tetragonal Co4Nb4Si7 (I4/mmm, #139) was studied in r²SCAN, where its incompressibility equals 227 GPa.

orthorhombic NpRb2CsO5 (Immm, #71) was studied in r²SCAN, where its E_f equals -2.41 eV atom⁻¹.

Within r²SCAN+rVV10, ZnSnOx glass (Zn:Sn = 65:35) (remark: a learned potential made the glass) is found to have a vibrational specific heat (harmonic, T = 500 K) of 0.503 J g⁻¹ K⁻¹ and a vibrational specific heat (harmonic, T = 600 K) of 0.518 J g⁻¹ K⁻¹.

hexagonal GaMnLa3S7 (P63, #173) (evaluated at temperature T = 300 K) was studied in r²SCAN, where its phonon frequency at which cumulative κ_lat reaches 50% of the total equals 35 cm⁻¹ and its phonon frequency at which cumulative κ_lat reaches 90% of the total equals 81 cm⁻¹.

D03 GaFe3 (Fm-3m, #225) (double counting: fixed, bands: pbesol, kelvin: 600) was studied in PBEsol+DMFT at 600 K with a fixed double counting, where its magnetic-ion contribution to the states at the poorer edge of the DMFT gap (0 if there is no gap or a wide band sets it) equals 0.00 % and its DMFT lasting moment m averaged over the Fe sites equals 1.56 μB.

tetragonal Au3KCs4Cl2 (P4mm, #99) was studied in r²SCAN+rVV10, where its E_f equals -1.11 eV atom⁻¹.

rhombohedral YAg2KF6 (R3, #146) was studied in r²SCAN, where its number of electrons in occupied 2p states per F atom equals 5.7 and its barycentre of the filled part of the F 2p band referenced to the valence band edge E_v equals -3.45 eV.

Within r²SCAN with HSE06's shift, Si0.73B0.27O1.87 glass (remark: a learned potential made the glass) is found to have a calculated Tauc bandgap E_g of 8.101 eV and a refractive index at 633 nm of 1.458.

tetragonal MoSc2O6 (P42/mnm, #136) was studied in r²SCAN, where its percentage change in lattice constant a for a volume change of 1% equals 0.39 and its percent expansion of the c axis for 1% volume expansion equals 0.22.

Within r²SCAN, monoclinic PdSmKO3 (C2/m, #12) (evaluated at temperature T = 300 K) is found to have a median mean free path of heat carriers of 35 nm, a median heat-carrier speed of 2.9 km/s and a median lifetime of heat-carrying phonons of 11 ps.

cubic LaZn(110) on a cubic GaSb(110) substrate was studied in r²SCAN+rVV10 (remark: this method failed a lab check: work of separation), where its separation work equals 1.55 J m⁻².

tetragonal AlTlPAs (I41md, #109) was studied in MS2, where its mean density of states in a window of roughly ±0.2 eV centred on E_F equals 0.330 states/eV per atom.

Within r²SCAN, cubic In7Pd3 (Im-3m, #229) is found to have an average linear CTE at 1000 K of 14.8 ppm/K.

Within r²SCAN, cubic RuNiMgSc (F-43m, #216) is found to have a density of states at the Fermi energy of 0.57 per eV per atom.

Within r²SCAN+rVV10, monoclinic Bi4Mg2ScBa2 (C2/m, #12) is found to have a modulus of rigidity of 21.2 GPa, a Young's modulus E of 53.6 GPa, a Poisson's ratio ν of 0.27, a density of 6.86 g cm⁻³, a bulk modulus −V(∂P/∂V) of 37.6 GPa and an A_U of 0.96.

Within HSE, cubic trihafnium tetranitride (I-43d, #220) ((110)-plane biaxial strain: +3%) is found to have a calculated minimum direct energy gap of 1.892 eV and a mean in-plane normal stress in the tension-positive convention of 9.484 GPa. Experimentally, unstrained Hf3N4 (I-43d) has a band gap of 1.8 eV (at an unstated temperature, by x-ray absorption and emission).

A neutral Ti vacancy in Ba2TiO4 (P21/c) (Ti-rich) was studied in r²SCAN, where its ΔM_net equals 0.0 μB.

orthorhombic CoLi3Na2O4 (Pnnm, #58) was studied in r²SCAN+U, where its elastic constant C44 equals 41.0 GPa, its elastic constant C55 equals 58.8 GPa and its elastic constant C66 equals 44.9 GPa.

C11H15N5S (P-1) was studied in r²SCAN+rVV10 shifted to the HSE06 gap, where its E_onset (direct absorption, α = 1/μm) equals 4.21 eV, its calculated absorption edge offset above E_g equals 0.14 eV, its E_onset (direct absorption, α = 10/μm) equals 5.23 eV, its direct optical absorption coefficient α at λ = 589 nm equals 0.00 per μm and its theoretical maximum power conversion efficiency of a 0.5 μm thick solar cell from direct absorption equals 0.0 %.

rhombohedral AuPd6Ba2B (R-3m, #166) was studied in r²SCAN, where its Drude plasma frequency equals 2.68 eV, its r.m.s. Fermi speed equals 5.21 ×10⁵ m/s, its ρλ equals 37.6 ×10⁻¹⁶ Ω m², its ħω_p,min equals 2.64 eV, its maximum plasma frequency equals 2.78 eV and its figure of merit ρλ along the optimal transport axis equals 33.0 ×10⁻¹⁶ Ω m².

Within r²SCAN with spin–orbit coupling, positive charge carriers (holes) in indium orthovanadate-I is found to have a maximum S²σ/τ at 300 K of 7.6 ×10¹⁰ W/(m K² s), a maximum S²σ/τ at 600 K of 13 ×10¹⁰ W/(m K² s) and a maximum S²σ/τ at 900 K of 16 ×10¹⁰ W/(m K² s).

RbBa2AsO (Pnma) was studied in r²SCAN+rVV10, where its density equals 5.02 g cm⁻³, its energy relative to the most stable decomposition products equals 65 meV per atom and its energy of cohesion equals 3.90 eV atom⁻¹.

Within r²SCAN, TiCo4Zn3 (I4/mmm) (remark: metallic, and in good metals electrons carry most of the heat) is found to have a Pugh's ratio B/G of 1.67, a speed of longitudinal sound waves of 5.52 km/s, a transverse sound velocity of 3.19 km/s, an average sound velocity of 3.54 km/s, a Debye temperature θ_D of 459 K and a κ_min of 1.3 W/m-K.

monoclinic Bi2Rh3S2 (C2/m, #12) was studied in r²SCAN, where its incompressibility equals 70 GPa.